At the rVV10 level, Pt2Se3Te in P3m1 shows an atomic volume of 23 Å³/atom.

According to CHGNet 0.3.0 (machine-learned potential), Ca5 Li3 Pt3 Sr1 in #8 (under an applied pressure of 0.5 GPa) has an atomic volume of 28 Å³/atom.

At the r2SCAN+rVV10 level, zinc-blende CdSe shows an atomic volume of 28 Å³/atom. In the lab, CdSe (P63mc) shows a volume of 28.05 Å³/atom (diffraction).

At the PET-OMat-S (machine-learned potential) level, In1 Sm1 Te2 in #166 shows an atomic volume of 35 Å³/atom.

At the r2SCAN+U level, Mn2 Na2 O6 Zn1 in #12 shows an atomic volume of 11 Å³/atom.

According to r2SCANh, KCo2Se3 in Cmcm has an atomic volume of 25 Å³/atom.

At the r²SCAN level, GaGeF5 in Immm shows an atomic volume of 14 Å³/atom.

At the r²SCAN level, Hf1 Pd2 in #139 shows an atomic volume of 17 Å³/atom.

At the r²SCAN level, CaInGaF6 in P312 shows an atomic volume of 17 Å³/atom.

At the r²SCAN level, Co2 Ga3 Zr3 in #189 shows an atomic volume of 17 Å³/atom.

At the HSE level, Ga2 La1 Ni1 Rh1 in #119 shows an atomic volume of 18 Å³/atom.

According to GGA-PBEsol, Al2 Ru1 Ti1 in #216 (+2.25% equibiaxial strain in (111)) has an atomic volume of 15 Å³/atom.

According to r²SCAN, Ca2Bi2O7 in C2/c has an atomic volume of 14 Å³/atom.

At the SevenNet-l3i5 (machine-learned potential) level, Nb3 W5 in #5 shows an atomic volume of 17 Å³/atom.

At the r²SCAN level, Mo2 S3 in #11 (+0.75% equibiaxial strain in (001)) shows an atomic volume of 17 Å³/atom. When unstrained Mo2 S3 (P21/m) is measured, the volume is 16.48 Å³/atom (diffraction).

According to HSE, CaMgGa2Al in F222 has an atomic volume of 21 Å³/atom.

According to r²SCAN, Mo1 Ta2 Ti1 in #71 has an atomic volume of 17 Å³/atom.

At the r²SCAN level, Co1 Ga4 La1 Rh2 in #166 shows an atomic volume of 17 Å³/atom.

At the r²SCAN level, Au1 Y2 in #36 shows an atomic volume of 28 Å³/atom. Experiment gives Au1 Y2 (Pnma) a volume of 26.05 Å³/atom (293 K, diffraction).

According to PBE0, C1 Re2 in #194 has an atomic volume of 11 Å³/atom.

According to r²SCAN, In1 Pt3 Sr2 Zn4 in #115 has an atomic volume of 20 Å³/atom.

At the MACE-MPA-0+D3(BJ) (machine-learned potential) level, orthorhombic KAlO₂ (-0.8% equibiaxial strain in (001)) shows an atomic volume of 14 Å³/atom. As measured, unstrained KAlO2 (Pbca) has a volume of 14.35 Å³/atom (diffraction).

At the r²SCAN level, Au1 Pt3 Sn4 Y2 in #115 shows an atomic volume of 22 Å³/atom.

According to r²SCAN, 15R-ZnS has an atomic volume of 20 Å³/atom. In the lab, it shows a volume of 19.85 Å³/atom (15-layer polytype, diffraction).